DFT results

Compound  Space group  Case  Method  Remark  Result  expt.
Mn3Si  P63/mmc  spins up-up-down  r²SCAN  doubtful  energy relative to the parallel start -83.55 meV per Mn atom  -
rhombohedral bismuth chromite  R3m, rhombohedral  -  HSE06  -  sizes of the largest moments within atomic spheres (Cr) 2.40 μB  BiCrO3 (monoclinic distorted perovskite, C2/c): ordered moment 2.55 μB (powder, for Cr, neutron diffraction)
α-Al (110)/triclinic Te3SeO8 (001)  -  -  r2SCAN+rVV10  -  shortest distance across 1.78 Å; interface dipole 0.687 eV  -
cubic TiNi4Zn  F-43m, cubic  -  r²SCAN  -  volume 11.8 Å³ per atom  -
HoNiGe2  Cmcm  -  r²SCAN  -  unscreened plasma energy of free electrons 4.65 eV; least unscreened plasma energy over polarisations 3.60 eV; lowest plasmon 16.78 eV; sunlight absorbed by an opaque piece 44 %; daylight through a 10 nm film 28 %; width of hyperbolic range 0.00 eV  -
AuGaAl  P42/mmc  -  r²SCAN  -  mean Bader basin volume (Au) 31.0 Å³; mean Bader basin volume (Ga) 15.6 Å³; mean Bader basin volume (Al) 8.3 Å³  -
weberite-type Ag2CoGaF7  -  -  r2SCAN+U  -  Neel temperature 14 K; mean field temperature 42 K; Curie Weiss temperature -43 K; magnon bandwidth 7.3 meV; fastest magnon speed 3.9 km/s; slowest magnon speed 1.1 km/s  -
orthorhombic CaBr2 (010) on a hexagonal MoSe2 (0001) substrate  -  -  r2SCAN+rVV10 with HSE06 band edges  -  valence offset (film less substrate) -2.54 eV; conduction offset (film less substrate) 1.94 eV  -
YScAu2O6  P2/m  -  GW (G₀W₀@HSE06)  -  calculated band gap 2.43 eV  -
BaSrMgCl6  P-31c  -  r2SCAN+rVV10 shifted to the HSE06 gap  -  refractive index at 589 nm (across c) 1.68; refractive index at 589 nm (along c) 1.66  -
tetragonal Ag2ZnSiTe4  I-4, tetragonal  carriers: electrons  HSE06 with spin-orbit coupling where it matters, over all directions  -  mean electron mass 0.14 electron masses  -
Mg3ZnCl8  R-3m  -  r2SCAN+rVV10  -  exfoliation energy 11.7 meV/Å²; exfoliation energy 44 meV/atom; layer ionisation energy 8.37 eV; layer electron affinity 2.99 eV  -
Ti5Zn  Cmmm  -  r²SCAN  -  states at the Fermi level per eV per atom of its element (Ti 3d) 0.63; states at the Fermi level per eV per atom of its element (Zn 3d) 0.013  -
Ba2CrH7  C2/c  -  r²SCAN  -  distance to the next valence band of its spin 0.00 eV  -
tetragonal BeGeN2  I-42d, tetragonal  germanium on the beryllium site (Ge_{Be}), Δμ from equilibrium with the host's decomposition products  r2SCAN with HSE06 band edges  further charges may be stable  formation energy with Fermi level at valence band top (charge +2) -2.17 eV; formation energy with Fermi level at valence band top (charge 0) 5.12 eV  -
monoclinic ordered In0.5Al0.5P  Cm, monoclinic  -  r²SCAN  -  energy of formation -0.54 eV per atom  -
Co3O4  Fd-3m  -  r2SCAN+U  -  distance to the next valence band of its spin 0.00 eV  -
tetragonal RhPd2Pt  P4/mmm, tetragonal  -  r²SCAN  -  site moments (Rh) 1.09 μB; site moments (Pd) 0.48 μB; site moments (Pt) 0.49 μB  -
orthorhombic perovskite NaMgF3 (101)/kesterite Cu2ZnSnS4 (001), coincidence cell 3  -  -  r2SCAN+rVV10  -  work of separation 0.645 J/m²; shortest distance across 2.12 Å; interface dipole -0.530 eV  -
tetragonal Ca2Rh3IrSb4  P-4m2, tetragonal  -  r²SCAN  -  net moment 0.02 μB per atom  -
triclinic SrWON2  P1, triclinic  -  r²SCAN  -  bulk modulus 151 GPa  -
hexagonal ordered In1.5Al0.5O3  P-6m2, hexagonal  +1.6% [11-20] uniaxial strain, lateral dimensions fixed  GW (G₀W₀@HSE06)  -  calculated smallest direct gap 3.615 eV  -
Ba2AuP  Fm-3m  at 300 K  r2SCAN+rVV10  -  frequency below which heat is carried (50%) 59 cm-1; frequency below which heat is carried (90%) 106 cm-1  -
monoclinic Na8Sb2S  C2/m, monoclinic  -  r2SCAN+rVV10 shifted to the HSE06 gap  -  refractive index at 589 nm (along b) 2.91; refractive index at 589 nm (at 33° from a) 3.10; refractive index at 589 nm (at 11° from c) 3.17  -